[MACE-MPA-0 (machine-learned potential)] In3NiAl3Ge2 (space group P-62m) (remark: without LO-TO splitting): highest Γ-point phonon frequency = 245 cm^-1
[PBEsol] rhombohedral Sc₂Au₂C (space group R3̄m) (remark: without LO-TO splitting): highest Γ-point phonon frequency = 515 cm^-1
[LDA] CdI2-type silicon(IV) sulfide (space group P3̄m1), +3% (0001) biaxial strain, out-of-plane dimension fixed (remark: without LO-TO splitting): highest Γ-point phonon frequency = 540 cm^-1; vs lab value: unstrained SiS2 (bulk chain structure of edge-sharing tetrahedra, Ibam): highest zone-centre phonon 630 cm⁻¹ (Raman)
[PET-OMAD-S (machine-learned potential)] BaCaCu2Ga2 (space group P-3m1) (remark: without LO-TO splitting): highest Γ-point phonon frequency = 234 cm^-1
[r²SCAN] rhombohedral In₆AlAs₆Sb (space group R3m) (remark: without LO-TO splitting): highest Γ-point phonon frequency = 355 cm^-1